formula, symmetry, system, theory, remark, result, measured
PdGe, P4/nmm, -, PBEsol, -, mean atomic volume 15.4 A^3/atom, PdGe (Pnma): volume = 15.75 Å³/atom (diffraction)
Tm2Ti2O7 (thulium titanate), No. 227, -, r2SCAN, -, upper limit of the phonon spectrum 831 cm⁻¹; phonon band center 342 cm⁻¹; equivalent Debye temperature for the first phonon frequency moment 656 K; max. phononic bandgap width 92 cm⁻¹; zero-point vibrational energy 63.6 meV per atom; heat capacity per unit mass at constant volume and 298 K 0.390 kJ/(kg K), -
Sr2MgAg3Bi4, P-4m2, -, r2SCAN+rVV10, -, mean imaginary dielectric constant ε₂ due to interband transitions at wavelengths of 800 to 2500 nm 9.5, -
ordered Mg0.5Zn0.5Se, No. 115, Zn_Se, HSE06, further charges may be stable, (-/0) level relative to the valence band maximum 2.91 eV; (-/0) level's depth below the conduction band minimum 0.03 eV, -